{"compound": "Ni5Pt6Zn", "space_group": "Cmmm", "method": "r2SCAN", "abs(m_spin) on Pt (SOC) [μ_B]": 0.31, "net spin magnetic moment including spin–orbit interaction [μB per formula unit]": 6.15}
{"compound": "CaGe2O5", "space_group": "P-1", "system": "Al on Ge's site, site 1a at 0 0 0, in the growth that favours it most", "method": "r2SCAN with HSE06 band edges", "remark": "further charges may be stable", "formation energy at the VBM for charge state +1 [eV]": 2.22, "formation energy at the VBM for charge state -1 [eV]": 3.04}
{"compound": "triclinic CuTa2O6", "space_group": "P-1", "method": "r2SCAN+U", "enthalpy of formation [eV/atom]": -2.61}
{"compound": "orthorhombic La4GeSiN", "space_group": "Cmcm", "method": "r2SCAN", "germanium electric field gradient (Vzz) [×10²¹ V/m²]": -5.42, "(Vxx − Vyy)/Vzz at the Ge site": 0.27, "magnitude of the Ge quadrupole coupling constant [MHz]": 25.7, "maximum germanium nuclear quadrupole resonance (NQR) frequency [MHz]": 4.26, "silicon electric field gradient (Vzz) [×10²¹ V/m²]": -2.56, "(Vxx − Vyy)/Vzz at the Si site": 0.26}
{"compound": "tetragonal CuCd2GaS4", "space_group": "I-4", "system": "fixed CuHg2GaS4 cell", "method": "r2SCAN", "frequency of the lowest Γ-point optical mode (negative values denote imaginary frequencies) [cm⁻¹]": 62.75}
{"compound": "triclinic Co2As2O7", "space_group": "P1", "method": "r2SCAN+U", "O 2p electron count per atom (filled states)": 5.1, "centroid of the occupied O 2p PDOS (E_VBM = 0) [eV]": -3.40}
{"compound": "Pd7As2Se2", "space_group": "C2/m", "method": "r2SCAN", "dNN(Pd–Se) [angstrom]": 2.39, "dNN(Pd–As) [angstrom]": 2.43}
{"compound": "cubic Ag", "space_group": "Fm-3m", "system": "(111) biaxial strain, ε = -1.5%", "measured": "unstrained Ag (Fm-3m): density 10.49 g/cm³ (at STP); unstrained Ag (cubic, Fm-3m): a = 4.08 Å (300 K)", "method": "r2SCAN", "a-axis length [angstrom]": 4.080, "ρ_calc [g/cm³]": 10.55, "average nearest-neighbor distance [angstrom]": 2.859, "d_min(Ag–first shell) [angstrom]": 2.859, "distance from Ag to its farthest first-shell neighbor [angstrom]": 2.911, "out-of-plane strain normal to (111) [%]": 1.199}
{"compound": "PtxTi1−xSe2 (x = 0.857)", "space_group": "P-3m1", "system": "random alloy", "method": "r2SCAN+rVV10", "enthalpy of mixing [meV/atom]": 23.5, "interaction parameter Ω [eV per shared site]": 0.577, "ρ_calc [g/cm³]": 8.40, "departure of the cell volume from Vegard's law (positive if larger) [%]": 2.6}
{"compound": "rhombohedral Mg2Sc3VS8", "space_group": "R-3m", "method": "r2SCAN", "magnesium electric field gradient (Vzz) [×10²¹ V/m²]": 0.152, "(Vxx − Vyy)/Vzz at the Mg site": 0.82, "magnitude of the Mg quadrupole coupling constant [MHz]": 0.730, "maximum magnesium nuclear quadrupole resonance (NQR) frequency [MHz]": 0.199, "scandium electric field gradient (Vzz) [×10²¹ V/m²]": 0.74, "(Vxx − Vyy)/Vzz at the Sc site": 0.24}
{"compound": "orthorhombic RbTi3TaSi6As2", "space_group": "Amm2", "method": "r2SCAN", "shear modulus μ [GPa]": 58, "elastic modulus [GPa]": 144}
{"compound": "rhombohedral Pt4B", "space_group": "R-3m", "method": "r2SCAN", "interband part of Im ε(ω) at a photon energy of 0.5 eV": 113, "interband part of Im ε(ω) at a photon energy of 0.75 eV": 77, "interband part of Im ε(ω) at a photon energy of 1 eV": 43, "interband part of Im ε(ω) at a photon energy of 1.25 eV": 29, "interband part of Im ε(ω) at a photon energy of 1.5 eV": 21, "interband part of Im ε(ω) at a photon energy of 2 eV": 14}
{"compound": "β-HgS", "system": "chromium-on-mercury substitution", "method": "r2SCAN+rVV10 with HSE06 band edges", "remark": "further charges may be stable", "unpaired-spin count for q = +2": 2, "unpaired-spin count for q = +1": 3}
{"compound": "hexagonal TiPdGe", "space_group": "P-62m", "measured": "volume 15.52 Å³/atom (293 K, diffraction)", "method": "r2SCAN", "mean atomic volume [Å^3/atom]": 15.6}
{"compound": "zinc-blende ZnS", "space_group": "F-43m", "method": "r2SCAN", "hole Fröhlich coupling constant": 1.1, "Frohlich parameter (electron)": 0.55}
{"compound": "rhombohedral Sb", "space_group": "R-3m", "measured": "bulk modulus 38 GPa (adiabatic, ultrasonics)", "method": "PBEsol", "compression modulus [GPa]": 45}